With PET-OMat-S (machine-learned potential), we obtain for Cu₄NbNi₈Ta₃ (space group Fmm2) a transverse sound velocity vt of the polycrystalline aggregate of 2.527 km s⁻¹ and a Debye temperature from elastic wave velocities of 362.8 K.
With r²SCAN, we obtain for α-AlBaF₅ an electron Fröhlich coupling constant of 4.40, an electron polaron binding energy Ep of 200 meV, a conduction-band polaron mass of 1.5 mₑ, a hole polaron coupling constant (Froehlich alpha) of 21.2 and a mean polar LO phonon energy of 43 meV.
With r2SCAN+U, we obtain for PuBO3 (space group P21/m) a formation energy relative to the convex hull of 29 meV atom⁻¹ and a mass per unit volume of 8.24 g/cm3.
Calculations on orthorhombic YScO₃(001) covered by tetragonal BaTiO₃(110) with r2SCAN+rVV10 with HSE06 band edges yield a ΔEv (BaTiO₃ relative to YScO₃) of -0.42 eV and a ΔEc (BaTiO₃ relative to YScO₃) of -3.44 eV.
Calculations on AuSeO3 (space group P21/m) with AM05 yield a mean density of states in a window of roughly ±0.4 eV centred on EF of 0.365 states/eV per atom.
With HSE06+SOC, we obtain for electron carriers in AlS₃Y (space group Pnma) a largest ratio of power factor to scattering time at 300 K of 22 ×10¹⁰ W/(m K² s), a largest ratio of power factor to scattering time at 600 K of 48 ×10¹⁰ W/(m K² s) and a largest ratio of power factor to scattering time at 900 K of 63 ×10¹⁰ W/(m K² s).
Calculations on a (0 0 1) slab of Ca₂MgNi₂ (space group Immm) (terminated by Ca over MgNi₂) with r²SCAN yield an outward relaxation of surface Ca atoms relative to the slab center of -0.12 angstrom.
Calculations on WPt5 (space group P-62m) (at 1.5 GPa) with HSE06 yield a cell volume per atom of 15.0 Å^3/atom.
With r²SCAN, we obtain for Al₅RhSr (space group P4/mmm) a volume-specific absorption cross-section σ_abs/V of a small sphere in H₂O (400–700 nm) of 16 μm²/μm³ and a volume-specific absorption cross-section σ_abs/V of a small sphere in H₂O (700–1350 nm) of 5.6 μm²/μm³.
With HSE06, we obtain for the Ga_Hf-F_O associate in HfO₄Zr (space group Pc) (ordered arrangement of the alloy atoms) a metastable acceptor level (0/-) above Ev of 5.19 eV and a metastable acceptor level (0/-) below Ec of 0.39 eV.
With r²SCAN, we obtain for AlBiO₄ (space group Cmmm) a maximum polar LO phonon wavenumber of 754 1/cm.
Calculations on NaO₅S₃U₃ (space group P-62m) with r²SCAN yield an average Bader volume per Na atom of 8.4 Å³, an average Bader volume per U atom of 16.1 Å³, an average Bader volume per O atom of 15.4 Å³ and an average Bader volume per S atom of 25.8 Å³.
Calculations on CoGeNiZn (space group F-43m) with r²SCAN (remark: metallic, and in good metals electrons carry most of the heat) yield a bulk-to-shear modulus ratio of 2.45, a longitudinal sound velocity of 5.40 km s⁻¹, a transverse sound velocity of 2.77 km s⁻¹, a mean sound velocity vm of 3.11 km s⁻¹, a Debye temperature θD of 406 K and a κ_min of 1.2 W/(m·K).
Calculations on Hf₃Ni₂Zr (space group Cmcm) with r²SCAN yield a volume-specific absorption cross-section σ_abs/V of a small sphere in H₂O (400–700 nm) of 17 μm²/μm³ and a volume-specific absorption cross-section σ_abs/V of a small sphere in H₂O (700–1350 nm) of 3.7 μm²/μm³.
With r2SCAN+rVV10 shifted to the HSE06 gap, we obtain for BrCl₃H₂Tm₂ (space group P3m1) (remark: 4f levels left out) a photon energy hν at the 1 per micron onset of direct absorption of 5.32 eV, a theoretical optical absorption onset relative to Eg of 0.14 eV, a photon energy hν at the 10 per micron onset of direct absorption of 5.43 eV, a 589 nm absorption coefficient due to k-conserving transitions of 0.00 per μm and a maximum theoretical PV efficiency for a 0.5-micrometer-thick absorber (direct absorption only) of 0.0 %.
With HSE06+SOC, we obtain for a GaAs₀.₃₇₅Sb₀.₆₂₅/GaAs₀.₈₁₂₅Sb₀.₁₈₇₅ heterostructure, coherently strained to (001)-oriented InP a ΔEc (GaAs₀.₈₁₂₅Sb₀.₁₈₇₅ relative to GaAs₀.₃₇₅Sb₀.₆₂₅) of -0.287 eV, a ΔEv (GaAs₀.₃₇₅Sb₀.₆₂₅ relative to GaAs₀.₈₁₂₅Sb₀.₁₈₇₅) of 0.229 eV, a theoretical energy gap of GaAs₀.₃₇₅Sb₀.₆₂₅ of 0.648 eV and a theoretical energy gap of GaAs₀.₈₁₂₅Sb₀.₁₈₇₅ of 0.590 eV.
Calculations on Ge₂TiZr (space group P2/m) with PET-OMat-S (machine-learned potential) yield a lowest zone-center optical phonon frequency (negative if imaginary) of 83.23 1/cm.
With r2SCAN+rVV10 with HSE06 band edges, we obtain for the point defect V_S in triclinic NbS₃ (lattice site 2i, frac. coords [0.38, 0.38, 0.19]) a donor level (+/0) above Ev of 0.38 eV and a donor level (+/0) below Ec of 0.71 eV.
With r2SCAN with the coupling to phonons, we obtain for BCV₂ (space group Cmcm) an electronic specific heat coefficient γ calculated with r2SCAN of 7.28 mJ/(mol K²).
With r2SCAN+SOC, we obtain for K₂Se₃Sn (space group P-1) a r2SCAN band gap with spin-orbit coupling of 2.08 eV.
Calculations on NaCu2O2 (space group Pnma) with r²SCAN yield a largest atomic magnetic moment of 0.60 μB, a volume magnetization μ0M of 0.00 T and an energy of the lowest non-ferromagnetic order relative to the ferromagnetic state of -5 meV per magnetic atom. When it is measured, the ordered moment is 0.64 μB (isostructural to LiCu2O2, for Cu, quoted from earlier work).
With PET-OMAD-S (machine-learned potential), we obtain for Cd2Zn8Se3STe6 (space group Pm) a formation energy from the elements of -0.46 eV atom⁻¹.
With HSE06+SOC, we obtain for hole carriers in tetrarooseveltite (AsBiO₄) a largest ratio of power factor to scattering time at 300 K of 17 ×10¹⁰ W/(m K² s), a largest ratio of power factor to scattering time at 600 K of 35 ×10¹⁰ W/(m K² s) and a largest ratio of power factor to scattering time at 900 K of 48 ×10¹⁰ W/(m K² s).
Calculations on Mo2OsTe4 (space group P-1) with HSE06 yield a cell volume per atom of 25.6 Å^3/atom.
With r²SCAN, we obtain for calcite-type GaBO3 (space group R-3c) a maximum polar LO phonon wavenumber of 1421 1/cm.
Calculations on a-(SiO₂)₀.₆₈(ZnO)₀.₃₂ with r2SCAN+rVV10 (remark: a learned potential made the glass) yield a 300 K min. thermal conductivity (Cahill-Pohl) of 0.93 W/(m·K), a glass-limit thermal conductivity from Cahill's formula for T ≫ ΘD of 1.0 W/(m·K), a longitudinal acoustic (LA) sound velocity vLA of 4.90 km s⁻¹ and a S-wave velocity of 2.93 km s⁻¹.
Calculations on Fr2NaInBi2 (space group Ibam) with r2SCAN+rVV10 yield an abs(CQ) for Bi of 511 MHz and a highest nuclear quadrupole resonance frequency of bismuth of 85.2 MHz.
With LDA, we obtain for Br₂Cl₂CsGeRb (space group I4mm) a cell volume per atom of 33.0 Å^3/atom.
With evGW0@r2SCAN, we obtain for Bi₂Se₂Te (space group R3m) a theoretical smallest valence-to-conduction band gap at the same k-point of 0.784 eV. Measurements on Bi2Se2Te (alloy, R-3m) find a band gap of 0.25 eV (ARPES at 10-80 K).
With r²SCAN, we obtain for Ge2ON2 (space group Cmc21) an energy separation between the two highest valence bands of 0.09 eV.
With r2SCAN+rVV10 shifted to the HSE06 gap, we obtain for C₁₁H₁₈N₄S₃ (space group P2₁) a long-wavelength index of refraction of 1.83, a high-frequency dielectric constant of 3.36, a refractive index n (λ = 589 nm) of 1.89, a birefringence in the long-wavelength limit of 0.271, a birefringence Δn at 589 nm of 0.310 and an Abbe value of 19.
With PBEsol, we obtain for a (1 0 1) slab of Br₄Cl₂Rb₂Te (space group I4/m) (18.3 Å thick film) a surface electron affinity of 3.87 eV.